{"formula": "omega-phase Zr", "experiment": "density 6.59 g/cm³ (ω), bulk modulus 104 GPa (ultrasonic interferometry at 6.9-10.9 GPa); Zr (Im-3m): volume 23.72 Å³/atom (diffraction)", "xc": "DFT-r2SCAN", "zero-point volume expansion [% of volume]": 0.21, "mean atomic volume Vat (T = 300 K) [A^3/atom]": 23.29, "ρ(300 K) [g/cm^3]": 6.50, "static bulk modulus B0 [GPa]": 97, "bulk modulus at 0 K [GPa]": 97, "bulk modulus at 300 K [GPa]": 95}